{"compound": "K4H3(OH)", "space_group": "Fmm2", "method": "the Bethe-Salpeter equation (on r2SCAN's bands)", "Bethe-Salpeter binding energy Eb of the first singlet exciton [eV]": 1.242, "first bright exciton energy above S1 [meV]": 0.000, "total oscillator strength per unit volume of the lowest-energy bright exciton [per nm³]": 2.83, "oscillator strength f of the lowest-energy bright exciton, maximized over light polarization [per nm³]": 8.5, "singlet–triplet energy gap ΔEST [meV]": 611.7}
{"compound": "Hf2Pd", "space_group": "I4/mmm", "method": "PBEsol", "mean density of states in a window of roughly ±0.2 eV centred on EF [states/eV per atom]": 0.594, "average vF [10⁵ m/s]": 4.838, "direction-averaged Drude plasma frequency [eV]": 4.729, "in-plane Drude plasma frequency [eV]": 4.785, "ωp ∥ c [eV]": 4.614, "mean ρ0 × λ over crystal directions [10⁻¹⁶ Ω m²]": 12.17}
{"compound": "Li6AsF3", "space_group": "Cmcm", "method": "r2SCAN", "ε∞ (r2SCAN)": 3.92}
{"compound": "gallium-doped 4H-SiC with a doping concentration of 10^19.4 cm⁻³, grown at 1200 °C and anion share 1", "method": "HSE06 defect energies in mass action", "log10 p (cm^-3)": 17.35, "supersaturation expressed as a chemical potential difference [eV]": 1.09}
{"compound": "KBaAs", "space_group": "F-43m", "system": "(111) surface", "method": "r2SCAN+rVV10", "remark": "may be polar", "γ_surf [J/m^2]": 0.41}
{"compound": "Pd3P2S8", "space_group": "P-3m1", "method": "HSE06+D3", "enthalpy of formation [eV per atom]": -0.38}
{"compound": "hexagonal MoTe2", "method": "r2SCAN", "remark": "without LO-TO splitting", "top zone-centre optical mode [cm-1]": 291, "experimental value": "highest zone-centre phonon 290 cm⁻¹ (micro-Raman)"}
{"compound": "NaMgH3", "space_group": "Pm-3m", "method": "r2SCAN", "density ρ [g/cm^3]": 1.49, "E_compound − E_competing phases [meV/atom]": 18, "cohesive energy per atom [eV per atom]": 2.24}